Calculated properties

Zn$_{3}$Mg$_{4}$O$_{7}$ (C2/m, No. 12) by rigid-ion Morse (force field) -> lowest q = 0 optical phonon frequency ν$_{opt}$ (minus sign if imaginary) 157.4 cm⁻¹
WNb$_{2}$HTe$_{6}$ (Cm, No. 8) by r²SCAN -> atomic volume 25.5 Å³ per atom
Cs$_{2}$HF (P4/mmm, No. 123) by r²SCAN -> atomic volume 25.3 Å³ per atom
corundum-type In$_{2}$O$_{3}$ (R$\bar{3}$c, No. 167) by PBE (remark: doubtful) -> mean high-frequency relative permittivity 5.309, directionally averaged long-wavelength refractive index 2.304; vs measured: In2O3 (Ia-3): electronic permittivity = 3.95; In2O3 (cubic, Tl2O3 type, Ia-3): refractive index = 2.08 (at 589.3 nm)
Cd$_{3}$K$_{5}$Rb$_{5}$O$_{8}$ (Cm, No. 8) by DD-r2SCANH with spin-orbit coupling -> bandgap difference (lowest direct − fundamental, DD-r2SCANH) 0.02 eV
EuCsI$_{3}$ (Pnma, No. 62) by PBE -> density ρ 4.37 g/cc, signed distance to the hull of all other phases (positive above) -11 meV/atom, E$_{coh}$ 2.94 eV/atom
zinc-blende BN, -2% equibiaxial strain in (111) by PBEsol -> calculated E$_{g}$ 4.25 eV; vs measured: unstrained BN (zinc blende, F-43m): band gap = 6.1 eV (indirect)
MoSSe (P$\bar{3}$m1, No. 164), isolated sheet, 2-layer by optB88-vdW -> energy of cleavage 0.46 J/m²
LaPSeS$_{3}$ (Pnnm, No. 58) by r2SCAN+rVV10 -> atomic volume 24.8 Å³ per atom
NbHfYO$_{6}$ (Pc, No. 7) by PBE -> signed distance to the hull of all other phases (positive above) 40 meV/atom
In (I4/mmm), +3% shear strain between [001] and [100] by r²SCAN -> DOS within ~0.2 eV of E$_{F}$ 0.425 states/eV per atom, average electron speed at the Fermi level 15.62 10⁵ m/s, strain energy E$_{s}$ 0.462 meV/atom, shear stress τ 0.220 GPa
Ti (P6/mmm), -0.5% biaxial strain in the (0001) plane by GFN1-xTB (tight binding) -> lowest q = 0 optical phonon frequency ν$_{opt}$ (minus sign if imaginary) -52.70 cm⁻¹
Pb$_{2}$RbClF$_{4}$ (P4mm, No. 99) by HSEsol -> net spin moment 0.00 μB per atom
Tl$_{2}$CsBr$_{3}$ (P$\bar{3}$m1, No. 164) by r2SCAN+rVV10 -> ΔH$_{f}$ -1.31 eV/atom
M'-LuTaO4 (P2/c) by r²SCAN -> density ρ 9.73 g/cc; vs measured: LuTaO4 (phase not stated): density = 9.75 g/cm³
CuHS (Pmn2$_{1}$, No. 31) by r2SCAN+D4 -> density ρ 3.73 g/cc, signed distance to the hull of all other phases (positive above) 39 meV/atom
Sm$_{3}$O$_{4}$I (Cmcm, No. 63) by PBE -> ΔH$_{f}$ -3.14 eV/atom
CoLi$_{2}$O$_{3}$ (C2/m, No. 12) by r2SCAN+U -> density ρ 4.20 g/cc, signed distance to the hull of all other phases (positive above) -10 meV/atom
VSO$_{4}$ (Cmcm, No. 63) by r2SCAN+U -> density ρ 3.51 g/cc
TlKF$_{2}$ (P4mm, No. 99) by HSE06 -> calculated smallest direct band-gap energy E$_{g}$,dir 3.83 eV
PtK$_{2}$ (Fm$\bar{3}$m, No. 225) by r²SCAN -> density ρ 4.22 g/cc, E$_{coh}$ 2.49 eV/atom
B2 ZnSm by PBE (remark: 4f moments left out) -> net spin moment 0.00 μB per atom; vs measured: saturation moment per atom = 0.0275 μB (spontaneous magnetization, magnetic measurements)
Sc$_{2}$PbO$_{4}$ (Cmcm, No. 63) by HSE06 -> calculated E$_{g}$ 3.55 eV
CaCeSi4 (P6/mmm) by PBEsol -> electrical resistivity at 300 K 30.4 μΩ·cm
Ga3Al2SiSb4 (P1) by r²SCAN -> ΔH$_{f}$ -0.13 eV/atom
Bi$_{3}$LaO$_{4}$S$_{2}$ (Pc, No. 7) by HSE06 -> calculated E$_{g}$ 2.58 eV
HfBa$_{2}$Se$_{4}$ (I4/mmm, No. 139) by r2SCAN+rVV10 -> net spin moment 0.00 μB per atom
rock-salt NbC by PBEsol -> atomic volume 11.0 Å³ per atom; vs measured: volume = 11.16 Å³/atom (diffraction)
NaLiNb2O6 (R3), +4.5% shear strain between [0001] and [11-20] by HSE06@PBE -> calculated lowest direct band-gap energy E$_{dir}$ 5.989 eV
SnCsF$_{3}$ (R3c, No. 161) by r²SCAN -> static dielectric constant κ 6.3
MgZn3O4 (Amm2) by PBEsol (remark: doubtful) -> static dielectric constant κ 8.9
Ba4Pd3Si5 (R3) by PBEsol -> net spin moment 0.00 μB per atom